DFT results

With hybrid DFT (HSE06), we obtain for Gd2ZnTiO6 (space group P21/c) a computed band gap of 4.8 eV. In the lab, it shows a band gap of 3.8 eV (powder, diffuse reflectance).

With DFT (r2SCAN), we obtain for tetragonal LaGeSi (space group I-4m2, tetragonal) a product of resistivity and electron mean free path along the least favourable axis of 15.5 ×10⁻¹⁶ Ω m².

Calculations on electron carriers in orthorhombic strontium lanthanum gold sulfide SrLaAuS3 (space group Cmcm, orthorhombic) with HSE06 + spin-orbit coupling yield a Seebeck coefficient at 300 K and a carrier concentration of 1e+18 cm⁻³ of -356 μV/K, a Seebeck coefficient at 300 K and a carrier concentration of 1e+19 cm⁻³ of -186 μV/K, a Seebeck coefficient at 300 K and a carrier concentration of 1e+20 cm⁻³ of -108 μV/K and a Seebeck coefficient at 300 K and a carrier concentration of 1e+21 cm⁻³ of -39 μV/K.

Calculations on rhombohedral intermetallic V2WMo2 (space group R-3m, rhombohedral) with SevenNet-l3i5 (machine-learned potential) yield a lowest zone-centre optic mode frequency (negative when imaginary) of 110.8 cm^-1.

Calculations on Va_Se in hexagonal Dy3CuGeSe7 (space group P63, hexagonal) (6c position, (x, y, z) = (0.09, 0.57, 0.75), growth chemical potentials minimizing the defect's E_form) with r2SCAN with HSE06 band edges (remark: further charges may be stable) yield a defect formation energy E^f for a mid-gap Fermi level of 1.31 eV.

Calculations on tetragonal intermetallic Ti2VRu3 (space group P4/mmm, tetragonal) with DFT (r2SCAN) yield a logarithmic volume derivative of the magnetic moment of 4.42 and a hydrostatic bulk modulus of 235 GPa.

Calculations on triclinic V3W(PO4)6 (space group P1, triclinic) with r2SCAN+U shifted to the HSE06 gap yield a computed E_onset − E_g of 0.00 eV, a direct optical absorption onset E_onset at 10 μm⁻¹ of 2.99 eV, an α_dir(589 nm) of 0.00 per μm and an ideal solar cell efficiency for a 0.5 μm thick absorber with direct absorption only of 7.0 %.

With DFT (r2SCAN), we obtain for tetragonal magnesium mercury cadmium telluride MgHg2CdTe4 (space group I-42m, tetragonal) a bulk modulus K of 39 GPa.

Calculations on cubic intermetallic Cu4Al (space group P213, cubic) with DFT (r2SCAN) yield a width of the energy window where the principal components of Re ε differ in sign of 0.00 eV, a CIELAB chroma of 4, a lightness index L* of 84.5, a redness (a*) of 3, a b* (yellowness/blueness) of 2 and a minimum plasma energy over polarizations of 3.96 eV.

With MACE-MPA-0 (machine-learned potential), we obtain for orthorhombic intermetallic Ir2RhAl3 (space group Cmmm, orthorhombic) ((001)-plane biaxial strain: +2%) a lowest zone-centre optic mode frequency (negative when imaginary) of 93.48 cm^-1.

With r2SCAN+rVV10, we obtain for an YPt3(110)/Cr5B3(101) junction a work of separation (WoS) of 4.69 J m⁻², a shortest film–substrate distance of 2.02 Å and a junction contact potential of 0.422 eV.

Calculations on Y2IrAgC (space group P4/mmm) with PET-OMat-S (machine-learned potential) yield a V/N of 20 A^3/atom.